Crystal  Space group  Case  Functional  Remark  Result  measured
AgBiCu$_{2}$F$_{8}$  I422, no. 97  -  r2SCAN+U  -  atomic volume 13.4 A^3/atom  -
Ti4CuGaC2  P-6m2  -  DFT-r2SCAN  -  interband imaginary permittivity ε″ at 0.5 eV 52; interband imaginary permittivity ε″ at 0.75 eV 44; interband imaginary permittivity ε″ at 1 eV 31; interband imaginary permittivity ε″ at 1.25 eV 23; interband imaginary permittivity ε″ at 1.5 eV 19; interband imaginary permittivity ε″ at 2 eV 14  -
HfTiPd  P4/nmm, no. 129  -  DFT-r2SCAN  -  Hf 5d partial density of states at the Fermi level per eV per Hf atom 0.57; Ti 3d partial density of states at the Fermi level per eV per Ti atom 0.69; Pd 4d partial density of states at the Fermi level per eV per Pd atom 0.21  -
titanium disulfide  P6$_{3}$mc, no. 186  -  r2SCAN with spin–orbit coupling  The undoped crystal's own electrons and holes change the coefficient by 10 μV/K or more up to 10¹⁸ per cm³ at 300 K, up to 10²⁰ at 600 K and up to 10²⁰ at 900 K, and the second set's often at heavier doping and lower temperature too. Those values hang on the gap, and on giving electrons and holes the same relaxation time. r2SCAN usually makes a gap too narrow. HSE06 gives these bands a gap of 0.68 eV  intrinsic Seebeck coefficient at 300 K 154 μV K⁻¹; intrinsic Seebeck coefficient at 600 K 86 μV K⁻¹; intrinsic Seebeck coefficient at 900 K 60 μV K⁻¹  -
NbSb$_{4}$  C2/c, no. 15  -  DFT-PBEsol  -  ρ 7.041 g cm⁻³; mean nearest-neighbor separation 2.740 Å; lattice constant a 6.438 Å; cell parameter along the b axis 13.25 Å; c 6.791 Å; conventional unit-cell parameter β 109.1 degrees  -
delafossite PdCoO$_{2}$  R-3m, no. 166  -0.75% strain applied along the [1-100] axis  DFT-r2SCAN  -  lattice constant a 2.812 Å; c 17.77 Å; ρ 8.038 g cm⁻³; mean nearest-neighbor separation 1.916 Å; shortest Pd–neighbor distance in the first coordination shell 2.000 Å; largest Pd–ligand distance in the first coordination shell 2.000 Å  unstrained PdCoO2 (3R delafossite, R-3m): a = 2.83, c = 17.73 Å (300 K)
La$_{3}$YIn$_{12}$  P4/mmm, no. 123  -  DFT-r2SCAN  -  Y-site V$_{zz}$ -1.94 ×10²¹ V/m²; η$_{Q}$(Y) 0.00  -
KNb$_{5}$O$_{13}$  Pbcm, no. 57  -  r2SCAN shifted to the HSE06 gap  -  n$_{∞}$ 2.18; high-frequency dielectric constant 4.75; real refractive index (589 nm) 2.26; long-wavelength birefringence 0.041; refractive-index anisotropy at 589 nm 0.048; ν$_{d}$ 21  -
Fd-3m Pd13Te3(100) on R-3m AgInO2(01-12)  -  -  r2SCAN+rVV10  -  smallest cross-interface atomic separation 2.14 Å; dipole potential step across the interface -0.21 eV  -
BaAg$_{10}$Ga$_{2}$  Fmmm, no. 69  -  DFT-r2SCAN  -  real permittivity ε′ at 633 nm -18; imaginary part of the dielectric function at 633 nm 12  -
Mn$_{2}$Be  I4/mcm, no. 140  (110) face  DFT-r2SCAN  -  surface formation energy 2.34 J m-2  -
wurtz-stannite Li$_{2}$CdSiS$_{4}$  -  Va$_\text{S}$, 4b position, fractional coordinates 0.22, 0.83, 0.88  r2SCAN with HSE06 band edges  further charges may be stable  ZPL position for electron capture by a center of charge +1 2.20 eV; d$_{FC}$ (electron capture, initial charge state +1) 1.42 eV; average phonon energy for electron capture in charge state +1 28 meV; configuration-coordinate crossing-point barrier for electron capture by the +1 charge state 0.11 eV; luminescence band maximum for radiative capture of an electron by the defect with charge +1 0.78 eV; emission linewidth at 300 K for electron capture by the +1 charge state 0.67 eV  -
ThAsTe  P4/nmm, no. 129  -  r2SCAN+rVV10  -  ΔE$_{f}$ -1.37 eV/atom  -
Sr$_{2}$YTe$_{3}$  C2/m, no. 12  -  r2SCAN+rVV10  -  electronic density of states N(E$_{F}$) with SO coupling 0.38 per eV per atom  -
Sc$_{6}$Ni$_{2}$Ru  Immm, no. 71  -  DFT-r2SCAN  -  number of electrons per f.u. not assigned to any atom 0.59  -
Sr$_{2}$Ni$_{5}$Ga$_{4}$  Fmmm, no. 69  -  DFT-r2SCAN  -  reflectance at 450 nm 40 %; reflectance at 550 nm 51 %; reflectance at 633 nm 59 %; reflectance at 650 nm 60 %  -